MnRh6Pt [P4/mmm, tetragonal] by r2SCAN meta-GGA => ΔE_hull 76 meV per atom, atomization energy per atom 5.31 eV atom⁻¹, electronic density of states at the Fermi level N(E_F) 1.26 per eV per atom, γ_bare 23.84 mJ/(mol K²), crystallographic density D_x 12.93 g/cm³, formation energy with SOC -0.118 eV atom⁻¹
LaRu2P2 [Fmmm] by PBEsol+DMFT => γ 5.410 mJ/(mol K²) [observed: LaRu2P2 (I4/mmm): Sommerfeld coefficient = 11.5 mJ/(mol K²) (by heat capacity, on single crystals)]